| Formula | Symmetry | Case | Functional | Mean atomic volume [Å3/atom] | expt. |
|---|---|---|---|---|---|
| tetragonal Sr2Pt3CuSb4 | #115 | - | DFT-r2SCAN | 23.2 | - |
| cubic K2CaPbI6 | #225 | - | DFT-PBEsol | 46.7 | - |
| rhombohedral Al2CO | #166 | (10-10) in-plane biaxial strain of +2.25% | PET-OMat-S (machine-learned potential) | 10.5 | - |
| full-Heusler Fe2TaAl | Fm-3m | - | DFT-r2SCAN | 12.6 | - |
| monoclinic Pd2AgSn8 | #12 | - | DFT-r2SCAN | 24.4 | - |
| hexagonal Co2AlGe | #187 | - | DFT-r2SCAN | 12.4 | - |
| rhombohedral MgZnS2 | #160 | - | DFT-PBEsol | 20.8 | - |
| tetragonal CoGaAl | #131 | under uniaxial strain of +1% in the [001] direction | DFT-r2SCAN | 14.6 | - |
| rock-salt GaP | - | - | HISS | 16.5 | GaP (F-43m): volume 20.24 Å³/atom (diffraction) |
| trigonal AcGeIrO6 | #163 | - | DFT-r2SCAN | 13.6 | - |
| moganite (SiO2) | - | (100) in-plane biaxial strain of +1.5% | non-SCC DFTB (tight binding) | 12.9 | unstrained SiO2 (C2/c): volume 12.67 Å³/atom (298 K, diffraction) |
| triclinic Eu(H2PO4)2 | #1 | - | r2SCAN+rVV10 | 10.5 | - |
| Cs2MgSn3Se8 | P212121 | - | r2SCAN+rVV10 | 33.2 | volume 33.29 Å³/atom (293 K, diffraction) |
| trigonal AlGeP | #156 | - | rSCAN | 21.3 | - |
| tetragonal Mg2AuAg | #123 | - | mBEEF | 17.3 | - |
| rhombohedral KClF6 | #148 | under uniaxial strain of +2.25% in the [11-20] direction | DFT-r2SCAN | 14.2 | - |
| tetragonal La5YAg4 | #123 | - | DFT-r2SCAN | 29.4 | - |
| triclinic C14H12N2O5 | #2 | - | r2SCAN+rVV10 | 9.3 | - |
| trigonal CsRb2As2Cl9 | #164 | - | r2SCAN+rVV10 | 28.2 | - |
| monoclinic Bi2ScGaO6 | #14 | - | DFT-r2SCAN | 12.3 | - |
| orthorhombic La3Ni2Al2 | #57 | - | DFT-r2SCAN | 23.1 | - |
| monoclinic CuSn | #11 | - | optPBE-vdW | 19.3 | CuSn (P63/mmc): volume 19.33 Å³/atom (diffraction) |
| orthorhombic In5N2Sb3 | #44 | under uniaxial strain of -0.8% in the [010] direction | DFT-r2SCAN | 23.6 | - |
| orthorhombic NbMoPt4 | #47 | - | vdW-DF3-opt1 | 15.4 | - |